1. PbV2O6 (#21): PBEsol maximum phonon frequency at Γ (simulation cell) 952.6 cm-1
2. Sc3SbP (#59): r2SCAN logarithmic volume derivative of the magnetic moment 0.93, bulk modulus B 83.4 GPa
3. sodalite-type Na4Ga3Ge3O12(BH4): HSE06 theoretical band gap 5.57 eV
4. ZnS (P63/mmc): r2SCAN theoretical band gap 2.27 eV [experiment: ZnS (phase not stated): band gap = 3.66 eV (300 K)]
5. RbAlSe2 (#70): r2SCAN+rVV10 effective electron mass in the a direction 0.26 mₑ, effective electron mass in the b direction 0.30 mₑ, electron effective mass m_e* along the c direction 0.32 mₑ
6. SrCa2V2O8 (#148), (0001) slab, Ca-terminated, with 3 O beneath, from the bulk band edges: HSE06 surface EA 0.69 eV
7. ZnAg3Zr4Bi4 (#107): PBEsol volume per atom 22.7 Å³/atom
8. Cu2AuBr8 (#12): r2SCAN+U+rVV10 spin splitting between the valence band edges 0.15 eV, E_CBM(opposite spin) − E_CBM 0.76 eV
9. U3HfZr2N6 (C2/m): r2SCAN volume per atom 13.3 Å³/atom
10. ZrTiMo2Si2 (#99): PET-MAD-S 1.6 (machine-learned potential) E_form -0.60 eV/atom
11. Ca5GeSi2 (#140): r2SCAN volume per atom 27.0 Å³/atom
12. YbPd3 (#221): r2SCAN mean Bader atomic volume of ytterbium 13.3 Å^3, mean Bader atomic volume of palladium 18.1 Å^3
13. Hf3Zr5N8 (#166), (10-11) slab, terminated by half a layer of Hf2Zr2, with 4 N beneath: r2SCAN work function Φ 4.04 eV
14. La4Ge2SSe (#74), Imma order with 62% unlike pairs: HSE06 theoretical band gap 0.00 eV
15. Cu2V2O7 (#15): HSE06 highest Cu on-site moment magnitude within atom-centered spheres 0.70 μ_B [experiment: Cu2V2O7 (Fdd2): ordered moment = 0.84 μB (for Cu, 5 K, neutron powder diffraction)]
16. chalcopyrite CdSnSb2: r2SCAN+rVV10 volume per atom 34.5 Å³/atom
17. KCdAuS2 (#13): r2SCAN+rVV10 E_hull 6 meV/atom, cohesive energy (E_coh) 3.26 eV/atom, density 5.42 g/cm3, E_form (SOC) -0.813 eV/atom
18. Sn2TiSe4Te2 (#12): optB86b-vdW theoretical band gap 0.00 eV
19. Sn5Te6 (#166): r2SCAN+rVV10 volume per atom 31.8 Å³/atom
20. Tl9SmTe6 (#87): r2SCAN+rVV10 E_form -0.58 eV/atom
21. AlP(100) on top of SrO2(001): r2SCAN+rVV10 separation work 1.32 J/m^2, shortest nearest-neighbour distance across the interface 1.76 Å, interfacial dipole shift 1.16 eV
22. LiH2Cl (Amm2): r2SCAN+rVV10 shifted to the HSE06 gap refractive index n_a at 589 nm 1.44, RI at 589 nm (along b) 1.48, refractive index along the c axis at 589 nm 1.44
23. Mg4IrNiIn2 (#187): MACE-MPA-0 (machine-learned potential) B_0 68 GPa
24. CuAuSe4 (#11): r2SCAN zz component of the Cu electric-field-gradient tensor in its principal axis system -1.67 ×10²¹ V/m², η of the EFG at Cu 0.23, magnitude of e²qQ/h at the Cu site 8.90 MHz, highest nuclear quadrupole resonance frequency of copper 4.49 MHz